Crystal; Space group; Case; experiment; Functional; Remark; Volume [Å³/atom]
monoclinic Pb2BiNbO6; C2/m; -; -; LDA; -; 14.3
orthorhombic TiCoGe; Pnma; -; -; HSE06; -; 13.4
hexagonal ordered Hf0.5Zr0.5B2; P6/mmm; -; -; PET-OMat-S (machine-learned potential); -; 10.1
tetragonal Pd14GaSn; P4/mmm; -; -; r2SCAN; -; 15.1
Mn2CoGeN; P4/mmm; -; -; r2SCAN; -; 12.1
tetragonal CrTiV2O10; P-4m2; -; -; r2SCAN+rVV10; -; 12.6
trigonal AgZn5C3; P3; -; -; r2SCAN; -; 13.4
orthorhombic Au2GaSn; Pmmn; -; -; r2SCAN; -; 20.8
tetragonal MoTi3C4; I4/mmm; -; -; LDA; -; 9.7
cubic Mn7Ge; Fm-3m; -; -; PBEsol; doubtful; 11.2
Ta4AlW5; P4/mmm; +1.2% biaxial strain in the (100) plane; -; MACE-MPA-0 (machine-learned potential); -; 16.9
trigonal Mg3B4O; P-3m1; -; -; r2SCAN; -; 9.5
tetragonal BaSr2BiN; P4/mmm; -; -; r2SCAN+rVV10; -; 30.0
monoclinic Ni2PtB3; C2/m; -; -; OFR2; -; 9.7
hexagonal Li5Pt; P-62m; -; -; LDA; -; 14.3
tetragonal RhCo2Fe9; P4/mmm; -; -; PBEsol; -; 10.2
monoclinic Nb5C2; C2/c; -; -; r2SCAN; -; 14.8
tetragonal K2Ag3Cl8; P4/mmm; -; -; r2SCAN+rVV10; -; 25.3
Ru2RhAl3; Cmmm; -; -; r2SCAN; -; 13.2
La2NiCdO6; R-3; R-3 order with 57% unlike pairs; -; PBEsol; -; 12.4
tetragonal Mg2Rh; I4/mcm; -; -; PBEsol; -; 18.3
orthorhombic ZrRh; Pnma; -; volume = 19.66 Å³/atom (diffraction); PET-OMat-S (machine-learned potential); -; 18.3
tetragonal KIr2ZnGe2; P4/nmm; -; -; r2SCAN+rVV10; -; 20.1
tetragonal TiTa2Nb3; P4/mmm; uniaxial [110] strain of +3%; -; OFR2; -; 17.6